| formula | space group | case | functional | remark | result | experiment |
|---|---|---|---|---|---|---|
| ordered AlAs$_{0.5}$P$_{0.5}$ | P-4m2, tetragonal | - | r²SCAN+SOC | - | intrinsic Seebeck coefficient at 900 K with DOS scattering -802 uV/K | - |
| AlIn$_{2}$P$_{3}$ | P-3m1, trigonal | -2% biaxial strain in the (0001) plane | WC | - | electronic density of states near the Fermi level (within about 0.2 eV) 0.489 states/eV per atom | - |
| Co$_{2}$IrNi$_{2}$ | P4/m, tetragonal | 1 + 1 superlattice | DFT (r2SCAN) | - | net spin moment 1.2 μB/atom | - |
| BaGe$_{7}$P$_{12}$ | R-3, rhombohedral | +2% biaxial strain in the (0001) plane | DFT (LDA) | - | calculated band-gap energy 0.9 eV | unstrained BaGe7P12 (R-3): band gap 1.6 eV (powder, diffuse reflectance) |
| bismuth oxyselenide (101) [I4/mmm] with a lead titanate (100) [P4mm] overlayer | - | - | r²SCAN+rVV10 | - | work of separation 0.99 J m-2; minimum distance across the interface d$_{min}$ 1.89 Å; interfacial dipole 0.88 eV | - |
| lithium fluorosulfonate (LiSO$_{3}$F) | C2/m, monoclinic | mobile holes (h⁺) | r²SCAN+SOC | The holes are so heavy that they may hop rather than move in bands, which the calculation assumes | Seebeck coefficient at 300 K and a carrier concentration of 1e+18 cm⁻³ 735 uV/K; Seebeck coefficient at 300 K and a carrier concentration of 1e+19 cm⁻³ 537 uV/K; Seebeck coefficient at 300 K and a carrier concentration of 1e+20 cm⁻³ 340 uV/K; Seebeck coefficient at 300 K and a carrier concentration of 1e+21 cm⁻³ 151 uV/K | - |
| Ge$_{2}$O$_{7}$SrV | C2, monoclinic | - | r²SCAN+U | - | effective density of states at the valence band edge at 300 K 1.9e+21 cm^-3; spacing between the uppermost valence band and the next one of like spin 0.90 eV; E$_{VBM}$ − E$_{VBM}$(opposite spin) 0.98 eV | - |
| ClI$_{2}$Ru | Amm2, orthorhombic | - | r²SCAN+rVV10 | - | CIE 1976 lightness 62; a* coordinate in CIELAB color space -2; yellowness (b*) -1; colour coordinate C* (CIELAB) 3 | - |
| CeO$_{8}$Rb$_{3}$V$_{2}$ | P-3m1, trigonal | - | r²SCAN+U | - | d$_{NN}$(V–O) 1.65 Å; d$_{NN}$(Ce–O) 2.37 Å; d$_{NN}$(Rb–O) 2.71 Å | - |
| CrRh6Al | P4/mmm | - | DFT (r2SCAN) | - | Cr 3d orbital occupancy per atom 4.9; occupied Cr 3d band center relative to the Fermi level -2.39 eV; Rh 4d orbital occupancy per atom 8.2; occupied Rh 4d band center relative to the Fermi level -2.95 eV; Al 3p orbital occupancy per atom 2.1; occupied Al 3p band center relative to the Fermi level -4.03 eV | - |
| AgPt2Si | C2/m | - | DFT (r2SCAN) | - | volume 16 Å^3/atom | - |
| ordered Ta$_{0.5}$Nb$_{0.5}$B | Amm2, orthorhombic | - | DFT (r2SCAN) | - | bandwidth of hyperbolic dispersion 0.00 eV; mean ε2 over 800–2500 nm (interband only, no Drude term) 34 | - |
| RbLi2InBr6 | R-3 | - | DFT (r2SCAN) | - | volume 33 Å^3/atom | - |
| BaHfNbO$_{6}$Sr | F-43m, cubic | - | hybrid DFT (HSE06) | - | calculated min. direct gap 0.99 eV | - |
| SrBa2As2 | P-3m1 | - | DFT-PBEsol | - | wavenumber of the lowest-lying optical phonon at the Brillouin zone centre (negative if imaginary) 69.97 1/cm | - |
| Cl$_{6}$KMo$_{2}$O$_{2}$ | C2/m, monoclinic | - | r²SCAN+U+rVV10 | - | plasma frequency ω$_{p}$ 1.89 eV; RMS Fermi velocity 3.79 ×10⁵ m/s; figure of merit ρ$_{0λ}$ 63.3 ×10⁻¹⁶ Ω m²; ω$_{p}$,min 0.00 eV; maximum plasma frequency 3.26 eV; resistivity–mean free path product along the best axis 21.9 ×10⁻¹⁶ Ω m² | - |
| AsF$_{4}$K | C2, monoclinic | +1.5% biaxial strain in the (001) plane | G0W0+BSE | - | binding energy E$_{bind}$ of the lowest momentum-direct exciton 2.273 eV; lowest bright exciton energy 6.275 eV; index of refraction n at a wavelength of 589 nm accounting for electron-hole attraction 1.500 | - |
| Cu3SnO5 | C2/c | - | r²SCAN+U | - | modulus of rigidity (G) 40 GPa; Young modulus 107 GPa | - |
| AlB$_{4}$Hf | Immm, orthorhombic | - | DFT (r2SCAN) | - | plasma frequency ω$_{p}$ 5.80 eV; RMS Fermi velocity 8.38 ×10⁵ m/s; figure of merit ρ$_{0λ}$ 13.1 ×10⁻¹⁶ Ω m²; ω$_{p}$,min 4.36 eV; maximum plasma frequency 7.01 eV; resistivity–mean free path product along the best axis 10.0 ×10⁻¹⁶ Ω m² | - |
| c-boron arsenide | - | - | hybrid DFT (HSE06) | - | assured DOS mass m$_{d}$* for holes from HSE06 0.55 mₑ | - |
| N$_{4}$Na$_{2}$O$_{8}$Pd | Pna2$_{1}$, orthorhombic | - | DFT (r2SCAN) | - | formation energy -0.7 eV atom⁻¹ | - |
| Cl$_{3}$CsRbTl | P2$_{1}$/m, monoclinic | - | r²SCAN+rVV10 | - | electron DOS effective mass 7.8 mₑ; electron effective density of states (Nc) at 300 K 5.5e+20 cm^-3; energy of the next conduction band above the lowest one 0.00 eV; effective mass of holes 11 mₑ; effective hole mass for density of states calculations 14 mₑ; effective density of states at the valence band edge at 300 K 1.3e+21 cm^-3 | - |
| Cr$_{3}$NaSe$_{8}$V$_{2}$ | C2/m, monoclinic | - | r²SCAN shifted to the HSE06 gap | - | calculated offset of the absorption onset above the band gap 0.18 eV; direct absorption edge (α = 10 μm⁻¹) 1.27 eV; direct absorption coefficient at 589 nm 23 per μm; photovoltaic efficiency limit of a 0.5 μm film from direct optical transitions 13.3 % | - |
| Sc4P3Se | Cmmm | - | DFT (r2SCAN) | - | interband part of Im ε(ω) at a photon energy of 0.5 eV 2.3; interband part of Im ε(ω) at a photon energy of 0.75 eV 0.60; interband part of Im ε(ω) at a photon energy of 1 eV 1.7; interband part of Im ε(ω) at a photon energy of 1.25 eV 4.1; interband part of Im ε(ω) at a photon energy of 1.5 eV 7.2; interband part of Im ε(ω) at a photon energy of 2 eV 8.3 | - |